DFT results

We ran DFT-r2SCAN on stibiotantalite (O4SbTa) and found that its average effective mass of the heavier carrier is 2.97 m0 and its heavier-to-lighter carrier mean effective mass ratio is 2.08.
When Eu2F2S [P-3m1, no. 164] is calculated with DFT-r2SCAN, the ΔHf is -3.42 eV per atom.
We ran DFT-r2SCAN on osmium(IV) oxide (OsO2) [P42/mnm, no. 136] (-1.5% biaxial strain parallel to (110)) and found that its D(E) averaged from about 0.2 eV below to about 0.2 eV above EF is 0.388 states/eV per atom, its direction-averaged Drude plasma frequency is 3.529 eV, its ⟨ρλ⟩ (orientational average) is 16.09 10⁻¹⁶ Ω m², its strain energy per atom is 12.41 meV/atom and its direction-averaged in-plane stress σip (positive for tension) is -12.86 GPa.
Experimentally, BaAg2GeS4 (I-42m) has a volume of 23.36 Å³/atom (diffraction). We ran r²SCAN+rVV10 on BaAg2GeS4 [I222] and found that its cell volume per atom is 23.3 Å^3/atom.
When MgNiSb [Pnma, no. 62] is calculated with DFT-PBE, the net spin moment is 0.00 μB per atom.
We ran DFT-PBEsol on Cu2InO4Sc [C2/m, no. 12] and found that its cell volume per atom is 13.2 Å^3/atom.
We ran r²SCAN+rVV10 on Ag2HfSe4Tl2 [C2/m, no. 12] and found that its mass per unit volume is 8.49 g/cm^3, its E_hull (compound itself excluded from the hull) is 17 meV/atom and its cohesive energy per atom is 3.88 eV per atom.
We ran DFT-r2SCAN on AlNaO7V2 [P21/c, no. 14] and found that its cell volume per atom is 13.7 Å^3/atom.
We ran DFT-r2SCAN on BFeNb [I41/amd, no. 141] and found that its site magnetic moment (max.) is 2.57 μB, its spontaneous magnetization is 0.72 T, its abs(P(EF)) is 8 % and its FM stabilisation energy against the most favourable competing order is 52 meV per magnetic atom.
When MoRuTi2 [P4/mmm, no. 123] is calculated with PET-OMAD-S (machine-learned potential), the bulk modulus B0 is 185 GPa.
We ran r²SCAN+D4, averaged at 300 K on CdI2-type germanium(II) iodide [P-3m1, no. 164] and found that its average effective mass of holes is 1.13 m0.
When BiRbSn [Pnma, no. 62] is calculated with DFT-PBE, the net spin moment is 0.00 μB per atom.
When ReSTe [R3m, no. 160] is calculated with revTPSS, the D(E) averaged from about 0.2 eV below to about 0.2 eV above EF is 0.591 states/eV per atom and the avg. Fermi velocity vF is 4.228 10⁵ m/s.
When HgNb2Ti2 [I4/mmm, no. 139] is calculated with isotropic Eliashberg theory in PBEsol, the Tc (isotropic Migdal–Eliashberg) is 1.4 K.
We ran DFT-r2SCAN on hcp Sc [P63/mmc] and found that its ρ0λ within the basal plane is 15.03 10⁻¹⁶ Ω m² and its c-axis resistivity–mean free path product is 5.077 10⁻¹⁶ Ω m².
When cubic rubidium manganese trifluoride is calculated with DFT-PBE (remark: not the ground state), the net spin moment is 1.00 μB per atom.
When CsF6LaPb [Cmcm, no. 63] is calculated with DFT-PBE, the calculated band gap Eg is 5.04 eV.
When a sheet of ZnCl2 [P42/nmc] (2 layers) is calculated with PBE+D3(BJ), the cleavage energy Ecl is 0.20 J m⁻².
When ordered Li2Se0.5S0.5 [R-3m, no. 166] (1/1 superlattice) is calculated with DFT-PBEsol, the mass per unit volume is 2.360 g/cm^3, the mean nearest-neighbour distance is 2.478 angstrom, the a-axis length is 4.104 angstrom, the unit-cell edge length c is 20.09 angstrom, the average distance between S and its 8 nearest neighbours is 2.482 angstrom and the average distance between Se and its 8 nearest neighbours is 2.543 angstrom.
When ordered Cd0.5Hg0.5Te [P-4m2, no. 115] is calculated with DFT-PBE, the cell volume per atom is 36.6 Å^3/atom.
We ran DFT-PBEsol on Ga2Li3 [R-3m, no. 166] and found that its ΔHf is -0.34 eV per atom.
When BeF6Ge [R-3, no. 148] is calculated with r²SCAN, harmonic, the min ω_opt(Γ) (r2SCAN, < 0 if imaginary) is 154 cm^-1, the highest Γ-point phonon frequency without LO-TO splitting (r2SCAN) is 694 cm^-1, the minimum r2SCAN phonon frequency at cell-doubling zone-boundary points (negative if imaginary) is 114 cm^-1, the largest imaginary phonon frequency (r2SCAN, given as negative, 0 if none) is 0 cm^-1, the maximum phonon frequency (r2SCAN) is 728 cm^-1 and the r2SCAN phonon frequency averaged over all modes is 360 cm^-1.
When scheelite-type samarium(III) arsenate is calculated with PBEsol, fully quasi-harmonic, the mean linear thermal expansion coefficient at 300 K (full QHA, PBEsol) is 7.2 ppm/°C.
When rock salt calcium monoselenide (pressurized to 1 GPa) is calculated with PBEsol+D3, the electron effective mass is 0.35 m0.
When indium oxide chloride (InOCl) [Pmmn, no. 59] is calculated with optB86b-vdW, the cell volume per atom is 19.8 Å^3/atom.
We ran DFT-PBE on ordered Cd0.5Zn0.5S [P-4m2, no. 115] and found that its calculated Eg (direct) is 1.345 eV.
When AlCo6Ni16Y6 [Fm-3m, no. 225] (j: 0.4, double counting: fixed, kelvin: 600) is calculated with PBEsol+DMFT at 600 K with J = 0.4 eV and a fixed double counting, the proportion of states on the magnetic ions at the poorer edge of the DMFT band gap, defined as 0 if the gap is absent or set by a broad band is 0.0 %.
When a two-dimensional (2D) nanosheet of SSeTi [P63mc, no. 186] (3-layer) is calculated with PBE+D3(BJ), the cleavage energy Ecl is 0.51 J m⁻².
We ran DFT-r2SCAN on γ-zirconium monohydride (+1.5% shear, axes [001] and [100]) and found that its D(E) averaged from about 0.2 eV below to about 0.2 eV above EF is 0.440 states/eV per atom, its avg. Fermi velocity vF is 3.441 10⁵ m/s, its direction-averaged Drude plasma frequency is 3.907 eV, its ⟨ρλ⟩ (orientational average) is 14.13 10⁻¹⁶ Ω m², its strain energy per atom is 0.578 meV/atom and its σ_shear is 0.962 GPa.
We ran r²SCAN+U on Ag2BiLiNiO5 [C2/m, no. 12] and found that its site magnetic moment (max.) is 1.69 μB, its spontaneous magnetization is 0.00 T and its FM stabilisation energy against the most favourable competing order is -2 meV per magnetic atom.
In experiments on PbSe (cubic), the electronic permittivity is 22.9 (high-frequency limit). We ran DFT-r2SCAN on lead(II) selenide (PbSe) [Cmcm, no. 63] and found that its electronic contribution to the dielectric constant is 14.26, its lowest optical phonon frequency ω_opt(Γ) is -23 cm^-1 and its highest Γ-point phonon frequency including LO–TO splitting is 170 cm^-1.
We ran a calculation of effective masses (r²SCAN on HSE06's structure, without spin-orbit coupling) on Ga3O6Tl [Cm, no. 8] and found that its smallest principal effective mass of holes is 1.97 m0, its largest principal effective mass of holes is 8.09 m0, its energy separation between the highest and second-highest valence bands at the VBM k-point is 0.23 eV, its closest approach in energy of the next band to the lowest conduction band in the vicinity of the CBM is 3.60 eV and its smallest energy separation to the next band among states near the valence band maximum is 0.00 eV.